Calculated properties

Calculations on cubic MgMnRh2 (#225) with r2SCAN (remark: not the ground state) yield an elastic stiffness constant C12 of 120.2 GPa, an elastic stiffness constant C44 of 95.36 GPa, a largest local spin magnetic moment μ_spin of 3.864 Bohr magnetons, a Hill-averaged Poisson ratio of 0.299, an isotropic aggregate VP of 5.383 km/s and a polycrystalline shear wave velocity of 2.881 km/s.
With r2SCAN, we obtain for Fe3Si (Fm-3m) an elastic stiffness constant C12 of 172.5 GPa, an elastic stiffness constant C44 of 131.7 GPa, a largest local spin magnetic moment μ_spin of 2.658 Bohr magnetons and a Hill-averaged Poisson ratio of 0.364. Experimentally, it has a C12 of 156 GPa (single crystal, 293 K, ultrasonic), a C44 of 135.55 GPa (DO3) and an ordered moment of 1.2 μB (for Fe).
With r2SCAN, we obtain for tetragonal MnCo2Pd (#99) (remark: doubtful: it relaxed to a cell whose proportions differ from the given one's by over 8%) an elastic stiffness constant C12 of 132.5 GPa, an elastic stiffness constant C13 of 138.0 GPa, an elastic stiffness constant C33 of 200.6 GPa, an elastic stiffness constant C44 of 109.4 GPa, a largest local spin magnetic moment μ_spin of 3.890 Bohr magnetons and a Hill-averaged Poisson ratio of 0.322.